Computed values

cinnabar (HgS) (P3₂21) by PBEsol+D3 -> cell volume per atom 20.2 A^3/atom [experiment: volume 23.55 Å³/atom (diffraction)]
RhPd12Ag3 (P4/mmm) by r2SCAN -> cell volume per atom 15.3 A^3/atom
epsilon-VO(PO₄) (Cc) by r2SCAN -> cell volume per atom 11.7 A^3/atom [experiment: VO(PO4) (Pnma): volume 11.87 Å³/atom (diffraction)]
Ta₂BC (Cmcm) by PBEsol -> cell volume per atom 11.2 A^3/atom
W₃Se₄STe (Cm), at 2 gigapascals by GFN1-xTB (tight binding) -> cell volume per atom 18.0 A^3/atom
Ba3AgTeO6F (P21/m) by r2SCAN -> cell volume per atom 16.6 A^3/atom
TiP2O6F2 (P-3m1) by r²SCAN+rVV10 -> cell volume per atom 12.5 A^3/atom
Co₂PtPd (Pmmm) by r2SCAN -> cell volume per atom 13.2 A^3/atom
MgAl₂S₄ (R3̄m) by r²SCAN+rVV10 -> cell volume per atom 20.5 A^3/atom [experiment: MgAl2S4 (Pnma): volume 19.10 Å³/atom (diffraction)]
LiCdCoF₆ (C2/c) by r²SCAN+U -> cell volume per atom 11.9 A^3/atom
Na₂SeO₄ (Cmcm) by HSE06 -> cell volume per atom 14.0 A^3/atom [experiment: Na2SeO4 (Fddd): volume 13.94 Å³/atom (diffraction)]
AuCu2Zn (Pmmm) by PET-MAD-S 1.6 (machine-learned potential) -> cell volume per atom 13.6 A^3/atom